Simulation summary

r2SCAN meta-GGA run on W on F-terminated diamond(001) finished: interfacial energy = 0.08 J/m^2
vdW-DF-cx run on Ba7ScBi2O2 (I4/mmm), on the lattice of Ba7GaBi2O2 finished: density of states within about 0.4 eV of the Fermi energy = 0.866 states/eV per atom
r2SCAN meta-GGA run on monoclinic potassium thorium rhenium nitride K₂ThRe₂N₆ (C2/m) finished: splitting of the top two valence bands = 0.13 eV
r2SCAN meta-GGA run on tetragonal Ti-Cu-Zn compound Ti₂Cu₂Zn (I4/mmm) finished: shortest Cu–Zn bond length = 2.55 Å, shortest Ti–Cu bond length = 2.66 Å
r2SCAN meta-GGA run on Sc6Ni5Cu (Cmmm) finished: reflectivity for light of wavelength 450 nm = 37 %, reflectivity for light of wavelength 550 nm = 33 %, reflectivity for light of wavelength 633 nm = 39 %, reflectivity for light of wavelength 650 nm = 41 %
r²SCAN+U run on monoclinic potassium silver cobalt fluoride K₃AgCo₂F₉ (C2/m) finished: splitting between the top valence band and the next same-spin band = 0.00 eV
HSE06 hybrid DFT run on As2S3 (Pmn21) finished: calculated Eg^dir = 3.06 eV, calculated Eg^SOC = 2.89 eV [lab value: As2S3 (monoclinic alpha (orpiment), P21/c): band gap 2.7 eV (optical absorption); As2S3 (phase not stated): smallest direct gap 2.9 eV (single crystal, 10 K, strong direct-transition edge, optical absorption)]
r2SCAN meta-GGA run on orthorhombic Ba-Cu-In compound BaCu₂In₅ (Immm) finished: shear modulus G = 31.2 GPa, modulus of elasticity in tension = 78.6 GPa, Poisson coefficient = 0.26, theoretical density = 7.34 g/cm^3, bulk modulus under hydrostatic loading = 54.1 GPa, elastic anisotropy index Aᵁ = 0.17
r2SCAN meta-GGA run on Ta6RhIr5 (Immm) finished: volume per atom = 16 A^3/atom
r2SCAN meta-GGA run on orthorhombic Sc₃AsP (Pmmn) finished: principal component of the electric field gradient at the arsenic site = 7.60 ×10²¹ V/m², As-site field-gradient asymmetry parameter = 0.23, abs(CQ) for As = 57.1 MHz, highest-frequency As NQR line = 28.8 MHz, principal component of the electric field gradient at the phosphorus site = 2.32 ×10²¹ V/m², P-site field-gradient asymmetry parameter = 0.26
r²SCAN+rVV10 run on orthorhombic strontium calcium antimonide Sr₃CaSb₂ (Immm) finished: B/G = 1.29, speed of longitudinal sound waves = 3.94 km s⁻¹, transverse acoustic velocity = 2.43 km s⁻¹, mean sound velocity vm = 2.68 km s⁻¹, Debye temperature θD = 243 K, κL,min = 0.45 W/m·K
r2SCAN meta-GGA run on monoclinic AgPdAs₂O₇ (C2) finished: volume per atom = 13 A^3/atom
r²SCAN+rVV10 run on HgCdS2 (I-42d) finished: mean onsite force constant of the mercury atoms = 69 N/m, mean onsite force constant of the cadmium atoms = 96 N/m, mean onsite force constant of the sulfur atoms = 122 N/m
HSE06+D3 run on cubic Kr (Fm3̄m), at 8 GPa finished: volume per atom = 29 A^3/atom
r2SCAN meta-GGA run on monoclinic tin germanide SnGe (Cm) (remark: without LO-TO splitting) finished: highest-frequency Γ mode without LO–TO splitting = 240 1/cm
r²SCAN+rVV10 run on monoclinic potassium cadmium antimonide K₂CdSb₂ (C2/m) finished: density of electronic states at εF = 0.054 per eV per atom
r2SCAN meta-GGA run on Sr3MgSb2O9 (P-3m1) finished: me* (DOS) = 0.30 m_0, 300 K effective density of conduction-band states NC = 4.2e+18 per cm³, E_CB2 − E_CB1 = 3.84 eV, hole effective mass = 1.9 m_0, m*_DOS,h = 2.9 m_0, VB effective density of states at 300 K = 1.3e+20 per cm³
r2SCAN meta-GGA run on monazite-type YPO₄ finished: theoretical density = 4.49 g/cm^3, energy relative to competing phases = 37 meV/atom, atomisation energy per atom = 6.39 eV/atom [lab value: YPO4 (xenotime (zircon type), I41/amd): density 4.307 g/cm³ (299 K, X-ray density, X-ray diffraction)]
r2SCAN meta-GGA run on triclinic gadolinium yttrium oxide Gd₃Y₅O₁₂ (P1) finished: incompressibility = 146 GPa
r2SCAN meta-GGA run on orthorhombic LaAsS₃ (Pna2₁) finished: excess energy of the non-polar reference phase over the polar crystal = 65.7 meV/atom
r2SCAN meta-GGA run on orthorhombic BiMg₂O₂(PO₄) (Cmcm) finished: largest ωLO among the polar modes = 1158 1/cm
r2SCAN meta-GGA run on tetragonal platinum aluminum phosphide Pt₅AlP (P4/mmm) finished: λep = 0.15, share of the total EPC constant due to the three lowest-frequency phonon branches = 39 %, SC transition temperature (Tc) = 0.00 K, Tc^aniso = 0.00 K, γ (with electron-phonon mass enhancement) = 2.4 mJ/(K² mol of formula units), N(EF) for both spins = 0.13 per eV per atom
DD-RSH-CAM run on Zr3S2Se4 (R3), -2% uniaxial strain along [0001] finished: calculated energy gap = 1.2 eV
r²SCAN+rVV10 run on lecontite (NH₄NaSO₄·2H₂O), (001) surface plane, outermost layer H, subsurface H and 2 O finished: out-of-plane displacement of outer hydrogen atoms (positive away from the slab centre) = -0.49 Å